{"compound": "Rh1 Ru1 Ti2", "space_group": "Fm-3m, No. 225", "method": "r²SCAN", "reflectance (λ = 450 nm) [%]": 53, "reflectance (λ = 550 nm) [%]": 49, "reflectance (λ = 633 nm) [%]": 49, "reflectance (λ = 650 nm) [%]": 48}
{"compound": "Cr3 Hf2 Mn1", "space_group": "R-3m, No. 166", "system": "uniaxial [11-20] strain of +3.6%", "method": "LDA (VWN)", "D(E) averaged from about 0.2 eV below to about 0.2 eV above EF [states/eV per atom]": 0.737}
{"compound": "4H-SiC", "system": "Ge–O complex (GeSi–OC)", "method": "r²SCAN", "complex binding energy (isolated defects minus complex) for (Ge(Si)–O(C))•• formed from Ge(Si)× + O(C)•• [eV]": 0.12, "complex binding energy (isolated defects minus complex) for (Ge(Si)–O(C))• formed from Ge(Si)× + O(C)• [eV]": 0.39, "complex binding energy (isolated defects minus complex) for (Ge(Si)–O(C))× formed from Ge(Si)× + O(C)× [eV]": 0.55}
{"compound": "F1 O1 Sc1", "space_group": "P2_1/c, No. 14", "system": "T = 300 K", "method": "r²SCAN", "cutoff frequency for 50% of the phonon heat transport in 100 nm grains [cm⁻¹]": 122, "cutoff frequency for 90% of the phonon heat transport in 100 nm grains [cm⁻¹]": 344}
{"compound": "As1 Ca1 F1 Zn1", "space_group": "P4/nmm, No. 129", "system": "n-type carriers", "method": "r2SCAN with spin–orbit coupling", "peak τ-scaled power factor σS²/τ at 300 K [×10¹⁰ W/(m K² s)]": 6.4, "peak τ-scaled power factor σS²/τ at 600 K [×10¹⁰ W/(m K² s)]": 24, "peak τ-scaled power factor σS²/τ at 900 K [×10¹⁰ W/(m K² s)]": 53}
{"compound": "S-Se-As glass (24 at.% Se and 7 at.% As, balance S)", "method": "r2SCAN+rVV10", "remark": "a learned potential made the glass", "harmonic heat capacity at 500 K [kJ/(kg K)]": 0.516, "harmonic heat capacity at 600 K [kJ/(kg K)]": 0.523}
{"compound": "SrAgP(10-10) deposited on MgSe(100)", "method": "r2SCAN+rVV10 with HSE06 band edges", "VBM of SrAgP relative to MgSe [eV]": 1.91, "CBM of SrAgP relative to MgSe [eV]": 0.31}
{"compound": "Ag1 Cu2 Hf3", "space_group": "P4/mmm, No. 123", "method": "PBEsol", "ΔEf [eV per atom]": -0.1}
{"compound": "Al1 Mn3 Sc2", "space_group": "C2, No. 5", "method": "r²SCAN", "46 component of the elastic stiffness tensor in Voigt notation [GPa]": 12.0}
{"compound": "Cr1 Nb11 O12", "space_group": "I4/mmm, No. 139", "system": "double counting: fixed, bands: r2scan, kelvin: 600", "method": "r2SCAN+DMFT at 600 K with a fixed double counting", "smaller of the magnetic-ion shares of the valence and conduction band edge states in DMFT, taken as 0 when no gap exists or a wide band sets it [%]": 0.00}
{"compound": "La3B2C2O2", "space_group": "C2/m", "method": "TM", "volume [Å^3/atom]": 15}
{"compound": "C8H16CuN8Pt", "space_group": "P-1", "method": "r2SCAN+rVV10", "volume [Å^3/atom]": 10, "expt.": "volume = 10.41 Å³/atom (298 K, diffraction)"}
{"compound": "Xe", "space_group": "Im-3m, No. 229", "system": "+1.2% shear deformation between [001] and [110]", "method": "rVV10", "total energy per atom referenced to zero strain [meV/atom]": 0.143, "shear stress σs [GPa]": 0.067}
{"compound": "hexagonal InGaO3", "system": "(10-10)-oriented surface", "method": "band alignment in G0W0 (on r2SCAN's bands)", "surface G0W0 ionization potential [eV]": 7.84, "surface one-shot GW electron affinity at the most stable facet [eV]": 4.11}
{"compound": "Ta4AlC3(0001) on Bi2OS2(001)", "method": "r2SCAN+rVV10 with HSE06 band edges", "remark": "this method failed a lab check: a barrier's change between two metals on one substrate", "p-type Schottky barrier [eV]": 1.44}
{"compound": "La2 O6 Rh1 Sc1", "space_group": "P2_1/c, No. 14", "system": "p-type transport", "method": "r2SCAN with spin–orbit coupling", "remark": "The holes are so heavy that they may hop rather than move in bands, which the calculation assumes", "thermopower at 900 K for a doping level of 1e+18 cm⁻³ [uV/K]": 852, "thermopower at 900 K for a doping level of 1e+19 cm⁻³ [uV/K]": 654, "thermopower at 900 K for a doping level of 1e+20 cm⁻³ [uV/K]": 456, "thermopower at 900 K for a doping level of 1e+21 cm⁻³ [uV/K]": 261}